r²SCAN predicts that the (0 0 1) face of Th2Tc3CoSi4 (No. 72) (no spin) has an E_vac − EF of 2.89 eV. GW (G₀W₀@r2SCAN) gives a substitutional tellurium impurity at the molybdenum site (site 1 of 2) in beta′-MoO3 (No. 14) (1 in 8) a theoretical largest eigenvalue gap in the neighborhood of the Fermi level of 2.930 eV and a theoretical E_gap (HOMO-LUMO) of 2.930 eV. In the lab, undoped MoO3 (Pnma) shows a band gap of 2.8 eV (powder, diffuse reflectance). r2SCAN+rVV10 predicts that CaY2Se4 (Cmcm) has a theoretical band gap of 1.30 eV. r²SCAN predicts that Nb3W2Mo4 (P-3m1) has a magnetic moment per atom of 0.00 μB per atom. r²SCAN gives a film of VRh on AlN(000-1) an interface energy E_int of 1.93 J/m2. r²SCAN gives BaMgAl (No. 62) a mean net atomic charge of Ba from Bader analysis of 1.06 e, a mean net atomic charge of Mg from Bader analysis of 1.09 e and a mean net atomic charge of Al from Bader analysis of -2.15 e. r²SCAN gives CaYCuSi3 (No. 69) a free-carrier plasma energy without interband screening of 3.48 eV, a minimum unscreened plasma energy over polarizations of 2.61 eV, a lowest-energy plasmon of 14.94 eV, a solar absorptance αs (opaque) of 53 %, a daylight transmission at 10 nm thickness of 27 % and an energy width ΔE of the hyperbolic window of 0.00 eV. r²SCAN gives a dilute Mn solute in orthorhombic TiNiSi (Pnma) (remark: it replaces Ti) a solution energy E_sol at solute saturation of 0.35 eV, a volume change of -1.5 Å³ per solute atom and a μ_solute of 3.5 Bohr magnetons. r²SCAN predicts that Y3MgCu8 (No. 160) has an ε2 at 3 eV excluding the intraband (Drude) term of 11 and an ε2 at 5 eV excluding the intraband (Drude) term of 6.4. r²SCAN predicts that Sr(NO2)2·H2O (No. 4) has an effective mass of electrons of 18.00 m₀. r²SCAN predicts that MnRuAl12 (No. 38) has an E_f of -0.23 eV per atom. r²SCAN gives Cs4B2O5 (No. 8) a mh* (14° from c*) of 7.5 m₀, a b-axis hole effective mass of 30 m₀ and a hole effective mass at 14° from the a axis of 45 m₀. r2SCAN+D3(BJ) predicts that Na2PdCl6 (No. 148) (remark: without LO-TO splitting) has a highest phonon wavenumber at q = 0 (without LO–TO splitting) of 337 cm^-1. PBEsol + spin-orbit coupling gives Zr2CSb (No. 194) a dimensionless electron–phonon coupling (EPC) strength λ of 0.50, a relative contribution of the three lowest phonon branches to λ of 31 %, a superconducting Tc of 1.2 K, a superconducting critical temperature Tc (anisotropic calculation) of 1.4 K, a McMillan Tc of 1.5 K and a Tc (Allen-Dynes) of 1.5 K. r2SCAN+U+rVV10 gives RbTl3Cr2Cl9 (No. 164) a Cr quadrupolar coupling constant CQ (absolute value) of 20.0 MHz and a highest-frequency Cr NQR line of 10.0 MHz. r2SCAN+rVV10 predicts that Li3InBi2 (I-42d) (remark: without spin-orbit coupling) has a theoretical band gap of 0.39 eV.